Calculated properties

Crystal  Symmetry  System  Functional  Remark  Result  measured
I41md NbAs(101) on Pm-3m BaSnO3(110), fit 2  -  -  r²SCAN+rVV10  -  shortest distance across 1.86 Å; interface dipole -0.113 eV  -
TaRh2  Pnma  (013) surface, ending in TaRh2 over TaRh2  r2SCAN  -  work function 4.86 eV  -
SrAg₂In₂  I4/mmm, tetragonal  -  r2SCAN  -  absorption of a small sphere in water (400 to 700 nm) 30 μm²/μm³; absorption of a small sphere in water (700 to 1350 nm) 3.1 μm²/μm³  -
YSc₂CBi  P4/mmm, tetragonal  -  r2SCAN  -  colour CIELAB (L*) 64; colour CIELAB (a*) 5; colour CIELAB (b*) -2; colour CIELAB (C*) 6  -
NaPbNpCl6  P-31c  -  r²SCAN+rVV10  -  sizes of spin moments (with spin-orbit coupling, Np) 3.55 μB  -
bixbyite In₂O₃  -  (111) surface plane  HSE06, as a correction to r²SCAN+rVV10  -  surface ionisation energy by HSE06 7.59 eV; surface electron affinity by HSE06 4.94 eV  surface electron affinity = 4.18 eV ((111) face, 300 K, photoemission); In2O3 (Ia-3): surface ionisation energy = 8.15 eV
ordered AlP₀.₅Sb₀.₅  I4̄2d, tetragonal  -  r2SCAN  without LO-TO splitting  top optical phonon 417 cm-1  -
CaRuSn  P4/nmm, tetragonal  -  PBEsol  -  resistivity times mean free path, ρλ (in the basal plane) 29.91 10⁻¹⁶ Ω m²; resistivity times mean free path, ρλ (along c) 104.4 10⁻¹⁶ Ω m²; Poisson's ratio (Hill average) 0.283; longitudinal speed of sound in a polycrystal 4.005 km/s; transverse speed of sound in a polycrystal 2.204 km/s; elastic Debye temperature 256.7 K  -